r2SCAN+rVV10 with HSE06 band edges gives interstitial Al in GaAlSb2 (P-4m2) (remark: further charges may be stable) a charge-state transition level (+1/0) referenced to the VBM of 1.09 eV and a charge-state transition level (+1/0) under the CBM of 0.01 eV. r2SCAN+rVV10 predicts that an Al(100)/Cu3TaS4(100) junction has a d_min (film–substrate) of 2.49 Å. r2SCAN predicts that Cu3MoO6 (P-1, triclinic) has an E_form of -1.20 eV atom⁻¹. In the lab, InTe (I4/mcm) shows a density of 6.29 g/cm³ (298 K) and a bulk modulus of 28.7 GPa (high-pressure diffraction). r2SCAN+rVV10 predicts that InTe (C2/m) has a modulus of rigidity (G) of 15.3 GPa, a Young's modulus (Y) of 37.9 GPa, a Poisson's ratio σ of 0.24, a mass per unit volume of 6.25 g/cc, a bulk modulus B of 15.0 GPa and an A^U of 7.1. r2SCAN+U predicts that TiTaO4 (Cmmm, orthorhombic) has an energy above the convex hull of 45 meV/atom, a mass per unit volume of 7.07 g/cc and a ΔE_f with SOC of -3.191 eV atom⁻¹. r2SCAN predicts that CoPt12Zn3 (P4/mmm, tetragonal) has a calculated energy gap including spin-orbit interaction of 0.00 eV. r2SCAN gives Li6O(PO4)Br (F-43m, cubic) a one-dimensional rms displacement of Li atoms at 0 K of 0.093 Å, a one-dimensional rms displacement of P atoms at 0 K of 0.041 Å, a one-dimensional rms displacement of O atoms at 0 K of 0.057 Å and a one-dimensional rms displacement of Br atoms at 0 K of 0.049 Å. r2SCAN+rVV10 predicts that Ba2Pt3AgSb4 (P-4m2) has an optical absorption per unit volume of a small spherical particle in water between 400 and 700 nm of 21 μm²/μm³ and an optical absorption per unit volume of a small spherical particle in water between 700 and 1350 nm of 8.3 μm²/μm³. r2SCAN+rVV10 predicts that PtTe2 monolayer/Co(0001) has an unrelaxed W_sep of 1.496 J m⁻², an interlayer spacing at the contact of 2.404 Å, a WF of the contact of 5.236 eV and a shift of the vacuum level caused by the 2D overlayer of -0.565 eV. r2SCAN gives YMg5In6 (Immm, orthorhombic) a CIE L* of 88, a CIELAB a* (+ red, − green) of 0.00, a CIE 1976 b* coordinate of -1 and a CIE 1976 a,b chroma of 1. r2SCAN gives TaNb6Ir (Pm-3) a calculated band-gap energy of 0.00 eV. PBEsol predicts that a Vac_Cu[0] center in Ca3Ni6Cu2Al (C2/m, monoclinic) (cell size N_atoms = 36) has a density of electronic states g(E) within roughly 0.4 eV on either side of the Fermi level of 0.664 states/eV per atom. r2SCAN gives LaIrIn3 (Pnma) a principal EFG component V_zz at the La site of 11.1 ×10²¹ V/m², a La quadrupolar asymmetry parameter η_Q of 0.72, a La quadrupolar coupling constant C_Q (absolute value) of 55.2 MHz and a max. NQR freq. (La) of 11.2 MHz. r2SCAN predicts that ScRh3Zn2 (P-3m1, trigonal) has a maximum ρλ over the transport axes of 11.1 ×10⁻¹⁶ Ω m². r2SCAN+rVV10 shifted to the HSE06 gap predicts that Ra2NH (P-3m1) has a calculated absorption onset relative to the band gap of 0.69 eV, a lowest photon energy with direct absorption coefficient α_dir ≥ 10 μm⁻¹ of 2.69 eV, a linear absorption coefficient (direct transitions, 589 nm) of 0.00 per μm and a photovoltaic efficiency limit of a 0.5 μm film from direct optical transitions of 8.9 %. MACE-MPA-0 (machine-learned potential) gives SrTlAlSe4 (P4/nbm, tetragonal) a stiffness matrix element C44 of 10.56 GPa, a Poisson's ratio ν_H in the Hill approximation of 0.284, a longitudinal sound velocity v_l (polycrystalline) of 3.099 km s⁻¹, a transverse acoustic velocity v_T in polycrystalline form of 1.701 km s⁻¹ and a Debye temperature (elastic) of 180.5 K.